DFT results

1. V4Mo (space group R-3m), pressurized to 16 GPa: DFT (LDA) N(E) within ~0.2 eV of E_F 1.256 states/eV per atom
2. Ti2VSn (space group Ama2): DFT (r2SCAN) Drude plasma energy ħΩ_p 2.29 eV, rms band velocity at the Fermi level 2.18 ×10⁵ m/s, bulk resistivity × electron mean free path 22.6 ×10⁻¹⁶ Ω m², lowest free-carrier plasma energy 1.42 eV, maximum plasma frequency 3.26 eV, resistivity–mean free path product along the best axis 13.1 ×10⁻¹⁶ Ω m²
3. Tl2Hg2PaI6 (space group C2/m): r2SCAN+rVV10 magnetic moment 0.0 μB/atom
4. Sb4Se3S3 (space group Pmc21), electron carriers: r2SCAN+SOC (remark: The undoped crystal's own electrons and holes change the coefficient by 10 μV/K or more up to 10¹⁸ per cm³ at 900 K, and the second set's often at heavier doping and lower temperature too. Those values hang on the gap, and on giving electrons and holes the same relaxation time. r2SCAN usually makes a gap too narrow. HSE06 gives these bands a gap of 1.40 eV) peak τ-scaled power factor σS²/τ at 300 K 11 ×10¹⁰ W/(m K² s), peak τ-scaled power factor σS²/τ at 600 K 21 ×10¹⁰ W/(m K² s), peak τ-scaled power factor σS²/τ at 900 K 27 ×10¹⁰ W/(m K² s)
5. Li3BN2 (space group P21/c): DFT (r2SCAN) hole effective mass at 3 degrees from the crystallographic c direction 1.6 m₀, hole effective mass m_h* at 3° from the (100) normal 2.0 m₀, m*_h,b 9.8 m₀
6. NiWSiO6 (space group P2): r2SCAN+U max. atomic moment 1.71 μ_B, saturation magnetization 0.00 T, lowest energy among non-FM spin configurations, referenced to FM -3 meV per magnetic atom
7. ZnPtF6 (space group P-31c): SevenNet-0 (machine-learned potential) cell volume per atom 13 Å³/atom [experiment: ZnPtF6 (R-3): volume = 12.37 Å³/atom (diffraction)]
8. CdZnO2 (space group Pna21): DFT (r2SCAN) avg. Bader charge (Cd) 1.21 e, avg. Bader charge (Zn) 1.28 e, avg. Bader charge (O) -1.25 e
9. In0.35Sc0.65TaO4 (space group P2/c), random solid solution: hybrid DFT (HSE06) calculated E_g (with SOC) 5.57 eV, calculated E_g^dir 5.80 eV, calculated band-gap bowing 0.92 eV
10. LaCoC (space group P21/c), (001) surface, 11.1 Å film: OFR2 vacuum work function 2.7 eV
11. SrRu2O6 (space group P-31m): DFT (r2SCAN) cell volume per atom 14 Å³/atom
12. Bi3AlSb2O11 (space group Pc): r2SCAN shifted to the HSE06 gap+SOC static refractive index n(0) 2.23, clamped-ion dielectric permittivity ε(∞) 4.98, refractive index at a wavelength of 589 nm 2.31, birefringence Δn at long wavelengths 0.011, 589 nm birefringence 0.014, V-number 23
13. Lu15YO24 (space group C2): hybrid DFT (HSE06) calculated E_g^dir 5.35 eV, calculated E_g (with SOC) 5.32 eV, calculated spin-orbit-corrected direct band-gap energy 5.32 eV
14. YNi3Al2 (space group P6/mmm): DFT (r2SCAN) shear modulus of elasticity 71.5 GPa, Young's modulus 182 GPa, Poisson's ratio (μ) 0.28, mass per unit volume 5.99 g/cm³, bulk modulus under hydrostatic loading 136 GPa, universal elastic anisotropy (A_U) 0.01
15. KSiB3 (space group R-3m): r2SCAN+rVV10 mass per unit volume 2.59 g/cm³, formation energy ΔE_cp relative to the most competing phases -1 meV atom⁻¹, cohesive energy E_c 5.03 eV/atom
16. CoAuNi (space group I4mm): SCAN+rVV10 cell volume per atom 13 Å³/atom